Within r2SCAN+rVV10, Sc5AsTe5 [C2/m] is found to have a shear modulus of 40.4 GPa, a Young's modulus of 99.3 GPa, a Poisson ratio of 0.23, a density of 5.44 g/cm³, a hydrostatic bulk modulus of 60.7 GPa and a universal anisotropy index of 0.62.
NaTl-type LiZn [Fd-3m] was studied in DFT-r2SCAN, where its shear modulus equals 30 GPa and its Young's modulus equals 75 GPa.
Within r2SCAN+D4, beta-gallium selenide is found to have a shear modulus of 19 GPa and a Young's modulus of 47 GPa.
Within DFT-r2SCAN, Y2ZnSi2 [P4/mbm] is found to have a shear modulus of 55.1 GPa, a Young's modulus of 136 GPa, a Poisson ratio of 0.24, a density of 4.90 g/cm³, a hydrostatic bulk modulus of 84.0 GPa and a universal anisotropy index of 1.8.
Zn2VTi3 [P4/mmm, tetragonal] was studied in DFT-r2SCAN, where its shear modulus equals 51.2 GPa, its Young's modulus equals 134 GPa, its Poisson ratio equals 0.31, its density equals 5.78 g/cm³, its hydrostatic bulk modulus equals 119 GPa and its universal anisotropy index equals 3.3.
Zr2O2SeS [P4mm, tetragonal] was studied in r2SCAN+rVV10, where its shear modulus equals 88 GPa and its Young's modulus equals 226 GPa.
Measurements on FeCu3S4 (idaite) find a density of 4.2 g/cm³ (specific gravity). FeCu3S4 [I-42m, tetragonal] was studied in DFT-r2SCAN, where its shear modulus equals 22.0 GPa, its Young's modulus equals 60.8 GPa, its Poisson ratio equals 0.38, its density equals 4.41 g/cm³, its hydrostatic bulk modulus equals 85.5 GPa and its universal anisotropy index equals 0.77.
Within DFT-r2SCAN, Pt4Ru [R-3m, rhombohedral] is found to have a shear modulus of 85.0 GPa, a Young's modulus of 232 GPa, a Poisson ratio of 0.36, a density of 19.6 g/cm³, a hydrostatic bulk modulus of 282 GPa and a universal anisotropy index of 0.51.
Zr4C3As [P63/mmc, hexagonal] was studied in DFT-r2SCAN, where its shear modulus equals 135 GPa and its Young's modulus equals 329 GPa.
Within DFT-r2SCAN, Cu2Co3Y [P6/mmm, hexagonal] is found to have a shear modulus of 56 GPa and a Young's modulus of 146 GPa.
Within DFT-r2SCAN, LaBa4O5 [I4, tetragonal] is found to have a shear modulus of 38.5 GPa, a Young's modulus of 98.7 GPa, a Poisson ratio of 0.28, a density of 6.29 g/cm³, a hydrostatic bulk modulus of 75.0 GPa and a universal anisotropy index of 0.04.
GaZn2Cu5 [I4/mmm, tetragonal] was studied in DFT-r2SCAN, where its shear modulus equals 42.7 GPa, its Young's modulus equals 116 GPa, its Poisson ratio equals 0.36, its density equals 8.75 g/cm³, its hydrostatic bulk modulus equals 141 GPa and its universal anisotropy index equals 5.5.
Within DFT-r2SCAN, Al2Cu2PdNiHf2 [P-4m2, tetragonal] is found to have a shear modulus of 47.9 GPa, a Young's modulus of 131 GPa, a Poisson ratio of 0.36, a density of 9.83 g/cm³ and a hydrostatic bulk modulus of 160 GPa.
SrCa2YTe4 [P2/m] was studied in r2SCAN+rVV10, where its shear modulus equals 28.4 GPa, its Young's modulus equals 70.7 GPa, its Poisson ratio equals 0.24, its density equals 4.97 g/cm³, its hydrostatic bulk modulus equals 46.0 GPa and its universal anisotropy index equals 1.2.
Within DFT-r2SCAN, Ho2In [P63/mmc] is found to have a shear modulus of 31.3 GPa, a Young's modulus of 79.8 GPa, a Poisson ratio of 0.28, a density of 8.98 g/cm³, a hydrostatic bulk modulus of 59.2 GPa and a universal anisotropy index of 0.61.
Within DFT-r2SCAN, Ir3Cr [Pmmn, orthorhombic] is found to have a shear modulus of 167 GPa, a Young's modulus of 421 GPa, a Poisson ratio of 0.26, a density of 19 g/cm³, a hydrostatic bulk modulus of 297 GPa and a universal anisotropy index of 0.17.
Within r2SCAN+rVV10, Mo2Ti [P-3m1, trigonal] is found to have a shear modulus of 73 GPa and a Young's modulus of 197 GPa.
Experiment gives HfV2O7 (Pa-3) a Young's modulus of 73 GPa (film, nanoindentation). Within r2SCAN+U, cubic hafnium pyrovanadate [Pa-3, cubic] is found to have a shear modulus of 34 GPa and a Young's modulus of 89 GPa.
Within DFT-r2SCAN, Al5V2Ge5 [Cmcm, orthorhombic] is found to have a shear modulus of 72.1 GPa, a Young's modulus of 176 GPa, a Poisson ratio of 0.22, a density of 5.07 g/cm³, a hydrostatic bulk modulus of 105 GPa and a universal anisotropy index of 0.18.
Within DFT-r2SCAN, AlZnPS [Pca21, orthorhombic] is found to have a shear modulus of 42 GPa and a Young's modulus of 108 GPa.
Nb3Te2 [C2/m, monoclinic] was studied in r2SCAN+rVV10, where its shear modulus equals 48 GPa and its Young's modulus equals 125 GPa.
WBi14O24 [I4/m, tetragonal] was studied in DFT-r2SCAN, where its shear modulus equals 31.4 GPa, its Young's modulus equals 78.6 GPa, its Poisson ratio equals 0.25, its density equals 9.09 g/cm³, its hydrostatic bulk modulus equals 52.4 GPa and its universal anisotropy index equals 0.32.
FeV12Ge3 [Pmmm, orthorhombic] was studied in DFT-r2SCAN, where its shear modulus equals 87 GPa.
Within DFT-r2SCAN, Ca2NiPt4Ga3 [P-4m2] is found to have a shear modulus of 35.0 GPa, a Young's modulus of 96.0 GPa, a Poisson ratio of 0.37, a density of 10.4 g/cm³ and a hydrostatic bulk modulus of 122 GPa.
Sn2Ni2TiSc [R3m, rhombohedral] was studied in DFT-r2SCAN, where its shear modulus equals 57.3 GPa, its Young's modulus equals 148 GPa, its Poisson ratio equals 0.29, its density equals 6.82 g/cm³, its hydrostatic bulk modulus equals 118 GPa and its universal anisotropy index equals 0.12.
AgGeS2 [Pmn21, orthorhombic] was studied in DFT-r2SCAN, where its shear modulus equals 15.3 GPa, its Young's modulus equals 41.6 GPa, its Poisson ratio equals 0.35, its density equals 4.67 g/cm³, its hydrostatic bulk modulus equals 39.1 GPa and its universal anisotropy index equals 2.4.
Within r2SCAN+rVV10, Zn3AgBa2Sb4 [P-4m2, tetragonal] is found to have a shear modulus of 20.1 GPa, a Young's modulus of 53.6 GPa, a Poisson ratio of 0.34, a density of 6.75 g/cm³, a hydrostatic bulk modulus of 54.3 GPa and a universal anisotropy index of 2.0.
Within DFT-r2SCAN, Ni4Sr3As4 [Immm, orthorhombic] is found to have a shear modulus of 41.3 GPa, a Young's modulus of 106 GPa, a Poisson ratio of 0.28, a density of 6.21 g/cm³, a hydrostatic bulk modulus of 78.7 GPa and a universal anisotropy index of 0.29.
Within r2SCAN+U, VGaMgO4 [P4122, tetragonal] is found to have a shear modulus of 94.7 GPa, a Young's modulus of 244 GPa, a Poisson ratio of 0.29, a density of 4.81 g/cm³, a hydrostatic bulk modulus of 193 GPa and a universal anisotropy index of 0.20.
Within r2SCAN+rVV10, C14H14OSe [P-1, triclinic] is found to have a shear modulus of 5.5 GPa, a Young's modulus of 14.4 GPa, a Poisson ratio of 0.30, a density of 1.60 g/cm³, a hydrostatic bulk modulus of 11.5 GPa and a universal anisotropy index of 3.8.
Ir2AcGe2 [P4/nmm, tetragonal] was studied in DFT-r2SCAN, where its shear modulus equals 57 GPa and its Young's modulus equals 151 GPa.
SmPdSb2 [P4/nmm] was studied in DFT-r2SCAN, where its shear modulus equals 31.7 GPa, its Young's modulus equals 83.0 GPa, its Poisson ratio equals 0.31, its density equals 8.57 g/cm³, its hydrostatic bulk modulus equals 73.1 GPa and its universal anisotropy index equals 0.03.